First-principles data

* YbPo (110) surface (Fm3̄m, #225), top layer YbPo, then YbPo: r²SCAN+rVV10 surface energy 0.82 J/m²
* LaPtSbO₆ (112̄0) surface (P312, #149), slab thickness = 7.9 Å: vdW-DF2 surface electron affinity 5.57 eV
* RbTl₃Br₄ (Cmmm, #65): r²SCAN+rVV10 field gradient Vzz (Rb) 0.32 ×10²¹ V/m², field gradient's asymmetry (Rb) 0.86, quadrupole coupling size (Rb) 1.03 MHz, highest NQR line (Rb) 0.573 MHz
* In₃GaSb₄ (P4̄3m, #215): r²SCAN+rVV10 mean electron mass 0.02 electron masses
* Au₅Sn₂Sb₂ (C2/m, #12): r²SCAN+rVV10 resistivity times mean free path along worst axis 28.0 ×10⁻¹⁶ Ω m²
* Hf₂Co₁₂P₇ (P6̄, #174): r2SCAN shear modulus 120 GPa, Young's modulus 308 GPa
* TaNbW₆ (Imm2, #44): HSE12s calculated band gap 0.00 eV
* cubic SrSnO3 (Pm-3m), (100) surface: r2SCAN surface energy 1.26 J/m²
* Ca₂YAgTe₄ (P2/m, #10): r²SCAN+rVV10 shifted to the HSE06 gap calculated onset above band gap 1.12 eV, onset of direct absorption at 10 per μm 2.77 eV, direct absorption at 589 nm 0.58 per μm, efficiency of an ideal solar cell 0.5 μm thick by direct absorption 11.3 %
* beta-Si3N4 (P63/m), P on Si's site next to Si on N's site: PBE0 (remark: some electrons of P_Si–Si_N(-3) may be the host's own; some electrons of P_Si–Si_N(-4) may be the host's own; P_Si–Si_N(-4) may not be converged; P_Si–Si_N can rearrange into a lower defect; the host may rearrange around P_Si–Si_N(-4)) transition level above valence band (-3/-4) 5.77 eV
* TiAg (Fd3̄m, #227): SCAN (remark: doubtful: it includes the strain energy of another functional's geometry) energy of formation 0.18 eV per atom [lab value: TiAg (P4/nmm): formation enthalpy = -3.199 kJ/mol (powder, direct synthesis calorimetry)]
* LaAsS (Pnma), dilute Sn solute: r2SCAN (remark: it replaces As) heat of solution at saturation 0.59 eV, change of volume 8.8 Å³ per solute atom, solute moment 0.2 μB